Simulation summary

WC predicts that Ba2CoZnO2S2 in P3m1 has a net magnetic moment μ of 0.38 μB/atom.

r2SCAN+rVV10 predicts that Si₃O₆Se in Cm, monoclinic has a net magnetic moment μ of 0.00 μB/atom.

HSE06 predicts that CrY₂SbO₇ in Imma, orthorhombic (remark: the magnetic order is undecided) has a net magnetic moment μ of 0.27 μB/atom. As measured, CrY2SbO7 (pyrochlore, Cr/Sb disordered, Fd-3m) has a saturation moment per atom of 0.2355 μB (powder, in a saturating field, SQUID magnetometry).

r2SCAN+rVV10 predicts that SrLi₂SiSe₄ in I4̄2m, tetragonal has a net magnetic moment μ of 0.00 μB/atom.

LDA predicts that Ni₂CoFe₃ in P4/mmm, tetragonal has a net magnetic moment μ of 1.48 μB/atom.

PBEsol+SOC predicts that InPt₆Co in P4/mmm, tetragonal (remark: not the ground state) has a net magnetic moment μ of 0.37 μB/atom.

r2SCAN gives PbCr5Se8 in C2/m a net magnetic moment μ of 1.09 μB/atom.

PBEsol gives SbTeSe₄ in P2/m, monoclinic a net magnetic moment μ of 0.00 μB/atom.

r2SCAN predicts that V₄Y₂Si₃C₃ in C2/c, monoclinic has a net magnetic moment μ of 0.05 μB/atom.

r2SCAN gives InMn₃C in Pm3̄m, cubic (remark: the magnetic order is undecided) a net magnetic moment μ of 0.00 μB/atom.

optPBE-vdW predicts that RuCo2Ni2 in C2/m has a net magnetic moment μ of 0.76 μB/atom.

r2SCAN gives VFeB3 in Cmcm a net magnetic moment μ of 0.00 μB/atom.